Simulation summary

When CsPbPuS3 (P21/m) is calculated with r²SCAN+rVV10, the formation enthalpy is -1.47 eV atom⁻¹.
When Fe1 Nb1 O4 (Pna2_1) is calculated with r²SCAN+U, the formation enthalpy is -2.45 eV atom⁻¹.
We ran r2SCAN on Au1 O32 Pd23 Sr8 (I-4m2) and found that its formation enthalpy is -1.29 eV atom⁻¹.
We ran r²SCAN+rVV10 on Bi9 La2 Sr1 (P4/mmm) and found that its formation enthalpy is -0.60 eV atom⁻¹.
When Ti3AsN2 (P63/mmc) is calculated with r2SCAN, the formation enthalpy is -1.55 eV atom⁻¹.
We ran r2SCAN on Os1 Tb3 (Pnma) and found that its formation enthalpy is -0.28 eV atom⁻¹.
When CdI2-type GeI2 (P-3m1) is calculated with SCAN, the formation enthalpy is -0.31 eV atom⁻¹. Experimentally, GeI2 (P-3m1) has a formation enthalpy of -77.83 kJ/mol, or -0.2689 eV/atom (powder, 298 K, solution calorimetry).
When Al9 Ga2 La3 (Immm) is calculated with r2SCAN, the formation enthalpy is -0.42 eV atom⁻¹.
When B4 Mg1 Mn1 (Pbam) (no spin) is calculated with HSE06, the formation enthalpy is 0.01 eV atom⁻¹.
When Fe1 O8 Sb1 Sn2 (P2) is calculated with r²SCAN+U, the formation enthalpy is -1.81 eV atom⁻¹.
We ran PET-OMAD-S (machine-learned potential) on Na3 Nb2 S11 (C2/c) and found that its formation enthalpy is -0.77 eV atom⁻¹.
We ran r2SCAN on Y6AlS4 (Cmcm) and found that its formation enthalpy is -1.77 eV atom⁻¹.